## TiV2 (I4/mmm), (101) surface
r2SCAN results
surface energy σ: 2.2 J/m2

## orthorhombic Fe5Co2Al (Pmma)
r2SCAN results
shear elastic modulus: 94 GPa
elastic modulus: 238 GPa

## hexagonal SrTiO3 (P63/mmc)
r2SCAN results
theoretical VBM–CBM gap: 2.2 eV
measured: SrTiO3 (perovskite, Pm-3m): band gap = 3.25 eV (ellipsometry)

## orthorhombic CoRuP (Pnma)
r2SCAN results
minimum Co–P interatomic distance: 2.19 Å
minimum Ru–P interatomic distance: 2.31 Å